Simulation summary

BaIr4Sb12 (space group Im-3); r²SCAN; net magnetic moment: 0.00 μB per atom
cubic AsCu3S4 (space group P-43m, cubic); r²SCAN; permittivity at 633 nm (ε1): 6.8; permittivity at 633 nm (ε2): 6.9
monoclinic AuCsO8Se2 (space group C2/m, monoclinic); r²SCAN; elastic constant (C46): 5.7 GPa
Mn3CrRu4 (space group Im-3m); PET-OMat-S (machine-learned potential); shear modulus (Hill average): 95.18 GPa; Young's modulus (Hill average): 249.7 GPa; elastic constant C11: 295.3 GPa; elastic constant C12: 183.3 GPa; elastic constant C44: 135.8 GPa; Poisson's ratio (Hill average): 0.311
orthorhombic arsenic monosulfide (space group Cmc21, orthorhombic); r2SCAN+rVV10 (remark: doubtful: it includes the strain energy of another functional's geometry); energy relative to the C2/c structure: 288.8 meV/atom
zinc-blende gallium phosphide (space group F-43m, cubic), H-Te pair (H_{i}–Te_{P}); HSE06 (remark: Te_P–H_i(+2) is lower with its parts further apart); transition level above valence band (+2/0): 0.61 eV; transition level below conduction band (+2/0): 1.63 eV
tetragonal Ir4Mn (space group I4/m, tetragonal); r2SCAN+SOC (remark: not the ground state); density of states within about 0.4 eV of the Fermi level: 0.815 states/eV per atom; largest spin moment on one atom: 3.571 μB; largest orbital moment on one atom, in size: 0.083 μB
monoclinic F5GaMg (space group C2/c, monoclinic); r²SCAN; formation energy: -3.26 eV per atom
MgSeO4 (space group Pnma), Cu on Mg's site, in equilibrium with the phases into which the crystal would decompose; r2SCAN with HSE06 band edges (remark: further charges may be stable); formation energy with Fermi level at valence band top (charge -1): 4.48 eV
trigonal MoNb3Se2Te6 (space group P3m1, trigonal); revTPSS; density of states within about 0.4 eV of the Fermi level: 0.669 states/eV per atom
triclinic magnesium pyroborate (space group P-1, triclinic), O self-interstitial (O_{i}); HSE06; transition level above valence band (+1/0): 0.46 eV; transition level below conduction band (+1/0): 6.72 eV; transition level above valence band (0/-2): 2.35 eV; transition level below conduction band (0/-2): 4.82 eV
monoclinic F8MnZn3 (space group Cm, monoclinic); r2SCAN+U; energy above hull: 69 meV/atom; density: 4.03 g/cm³
rhombohedral GeIn2NiO6 (space group R3, rhombohedral); HSE06; sizes of the largest moments within atomic spheres (Ni): 1.71 μB
tetragonal Co2CrMn5 (space group I4/mmm, tetragonal); r²SCAN; unscreened plasma energy of free electrons: 2.80 eV; least unscreened plasma energy over polarisations: 2.73 eV; lowest plasmon: 14.76 eV; sunlight absorbed by an opaque piece: 45 %; daylight through a 10 nm film: 18 %; width of hyperbolic range: 0.00 eV
Rh2Ni3, (0001) film, about 10 Å thick ({111} on the underlying cubic axes), with Pt for the outermost Ni; PBEsol; density of states within about 0.2 eV of the Fermi level: 1.527 states/eV per atom
A-site-ordered perovskite Cu3Mn4O12Tm; r2SCAN+U; electrons per atom (filled shells, O 2p): 5.0; band centre from the Fermi level (filled shells, O 2p): -4.33 eV
orthorhombic Cs4H10Mg3 (space group Cmce, orthorhombic), Sc-on-Mg substitution (ScMg), 8f site at (0, 0.12, 0.84), in equilibrium with the host's decomposition products; r2SCAN with HSE06 band edges (remark: further charges may be stable); formation energy with Fermi level in mid gap: 0.37 eV
Ta2C (space group Pnnm); r²SCAN; unscreened plasma energy of free electrons: 3.36 eV; least unscreened plasma energy over polarisations: 3.22 eV; lowest plasmon: 22.55 eV; sunlight absorbed by an opaque piece: 47 %; daylight through a 10 nm film: 25 %; width of hyperbolic range: 0.00 eV
Al3Sc(111) in contact with AlF3(01−12); r2SCAN+rVV10; spacing: 1.87 Å
CaGe3 (space group I4/mmm); r²SCAN; bulk modulus: 55 GPa
orthorhombic AgAlCd2S4 (space group Ama2, orthorhombic); PBEsol; volume: 22.8 Å³ per atom
2H-cuprous ferrite (space group P63/mmc, hexagonal); r2SCAN+U; magnetisation: 0.00 T; lead of parallel spins over the best other order: -12 meV per magnetic atom [expt.: CuFeO2 (delafossite, rhombohedral, R-3m): saturation moment per atom 1.25 μB (powder, in a saturating field, 8 K, pulsed-field magnetization)]
YSc2AlS6 (space group R3), at 600 K; r²SCAN; lattice thermal conductivity within one 100 nm grain (a): 1.4 W/(m K); lattice thermal conductivity within one 100 nm grain (b): 1.4 W/(m K); lattice thermal conductivity within one 100 nm grain (c): 1.6 W/(m K)
In3Al3N2As4 (space group P3m1); r²SCAN; formation energy: -0.23 eV per atom
orthorhombic MoN3Sc (space group Cmcm, orthorhombic); r²SCAN; hole mass (harmonic mean over directions): 0.598 m_e; shear modulus (Hill average): 68.16 GPa; Young's modulus (Hill average): 180.0 GPa; Poisson's ratio (Hill average): 0.321; longitudinal speed of sound in a polycrystal: 7.171 km/s
monoclinic tantalum trisulfide (space group C2/m, monoclinic), 600 K; r2SCAN+rVV10; median speed (heat carriers along the worst direction): 1.3 km/s; median lifetime (heat carriers along the worst direction): 35 ps
tetragonal Au4Ba2Ge3Mg (space group P-4m2, tetragonal); r²SCAN; wavelength (dip in reflectance): 440 nm; reflectance (dip in reflectance): 47 %
orthorhombic AlAuGaTi (space group Pmmm, orthorhombic); r²SCAN; bulk modulus: 134 GPa
monoclinic BaCu6O4 (space group P21/c, monoclinic); r2SCANh; calculated band gap: 2.25 eV
delafossite silver indium oxide (space group R-3m, rhombohedral), (11-20) surface plane, AgInO2-terminated, with AgInO2 beneath, from the bulk band edges; HSE06; surface ionization energy: 5.71 eV
LiAlS2 (space group P-4m2); GAM; bulk modulus: 49 GPa
monoclinic zirconium vanadate (space group C2/c, monoclinic); a fit to the RPA's screening (on r2SCAN's bands); inverse range of the screening: 1.12 Å⁻¹